Calculated properties

Q: What does PBEsol give for Ti₂Ag in I4/mmm?
A: The formation energy per atom is -0.07 eV per atom.
In experiments on it, the formation enthalpy is -6.901 kJ/mol (powder, direct synthesis calorimetry).

Task: estimate the r2SCAN result for V3MoCo3Al in P-6m2.
Answer: formation energy per atom 0.14 eV per atom

Q: What does r2SCAN give for Ti3GeC2 in P63/mmc?
A: The formation energy per atom is -0.95 eV per atom.

Task: estimate the PET-OMat-S (machine-learned potential) result for ordered Zr₀.₅Ti₀.₅N in P4/mmm.
Answer: formation energy per atom -1.73 eV per atom

Q: What does HSE06 give for ordered PbMg₀.₅Zn₀.₅S₂ in Pm?
A: The formation energy per atom is -0.83 eV per atom.

Task: estimate the r2SCAN result for CsNbN₂ in Fd-3m.
Answer: formation energy per atom -1.00 eV per atom

Task: estimate the r2SCAN+rVV10 result for Ba₂CaRh in Immm.
Answer: formation energy per atom -0.20 eV per atom

Q: What does r2SCAN+U give for FrBa₂Cr₂F₁₁ in I4/mmm?
A: The formation energy per atom is -3.55 eV per atom.